Gadolinium has a first electron affinity of 0.21 eV. What is the first electron affinity of terbium? It is 0.13 eV. The first electron affinity of dysprosium is 0.015 eV. The first electron affinity of ytterbium is not positive, as its atom forms no stable anion. What is the first electron affinity of lutetium? It is 0.24 eV. What is the first electron affinity of hafnium? It is 0.18 eV. Tables give the first electron affinity of tantalum as 0.33 eV. The first electron affinity of tungsten is 0.82 eV. The first electron affinity of the rhenium atom is 0.060 eV. Tables give the first electron affinity of osmium as 1.08 eV.